Sr2Pb7O16 [#148] was studied in HSE06 hybrid DFT, where its calculated electronic band gap equals 0.76 eV.
Within DFT (PBEsol), vanadium [#229] (uniaxial strain ε = +1.5% along [111]) is found to have a calculated electronic band gap of 0.00 eV. When unstrained V (Im-3m) is measured, the band gap is 0 eV (a metal, no gap).
Cd3SSe2 [#156] was studied in HSE06 hybrid DFT, where its calculated electronic band gap equals 1.62 eV.
Within DD-r²SCANH with spin-orbit coupling, FeRuSi4 [#64] is found to have a calculated electronic band gap of 0.76 eV.
Within HSE06 hybrid DFT, NaPuWO4(SeO4) [#82] is found to have a calculated electronic band gap of 2.93 eV.
Within HSE06 hybrid DFT, ZnRu2O6 [#150] is found to have a calculated electronic band gap of 0.94 eV.
Hf2MnRu [Fm-3m] was studied in rMS-RPBEl, where its calculated electronic band gap equals 0.00 eV.
Within rVV10, C6Al2Cl10N2Te4 [#2] is found to have a calculated electronic band gap of 0.38 eV.
KY(TeO3)2 [#62] was studied in r²SCAN0, where its calculated electronic band gap equals 5.27 eV.
Within HSE06 hybrid DFT, Rb2VMnF6 [#225] is found to have a calculated electronic band gap of 3.55 eV.
Within HSE06 hybrid DFT, SrPS4 [#2] is found to have a calculated electronic band gap of 3.05 eV.
Within HISS, TiPdIn [#63] is found to have a calculated electronic band gap of 0.00 eV.
Within TASK, the PtNi2Ga (100) surface [#119] (3.7 Å slab) is found to have a calculated electronic band gap of 0.00 eV.
Dy5Tc2O12 [#12] was studied in HSE06 hybrid DFT (remark: 4f levels left out), where its calculated electronic band gap equals 1.20 eV.
Within HSE06 hybrid DFT, SnWF5 [#15] is found to have a calculated electronic band gap of 2.83 eV.
RbCdSbBr3Cl3 [P1] was studied in DD-RSH-CAM, where its calculated electronic band gap equals 5.21 eV.
MnRuSb6 [#12] was studied in HSE06 hybrid DFT, where its calculated electronic band gap equals 0.00 eV.
ZnAlSbTe [#156] was studied in HSE06 hybrid DFT, where its calculated electronic band gap equals 1.88 eV.
Within HSE06 hybrid DFT, pyrochlore Lu2Ti2O7 [Fd-3m] is found to have a calculated electronic band gap of 4.32 eV.
C13H14Br2 [#2] was studied in HSE06 hybrid DFT, where its calculated electronic band gap equals 5.28 eV.
GeO2 [P6322] was studied in mBJ, where its calculated electronic band gap equals 6.12 eV. As measured, GeO2 (rutile, P42/mnm) has a band gap of 4.68 eV (10 K, optical absorption).
Within r2SCAN meta-GGA, Ba2Ag5LaSe5S [#8] is found to have a calculated electronic band gap of 1.53 eV.
Within HSEsol, HfSnO4 [Pmn21] is found to have a calculated electronic band gap of 2.74 eV.
CsRbK2Sb2O5 [#8] was studied in HSE06 hybrid DFT, where its calculated electronic band gap equals 3.95 eV.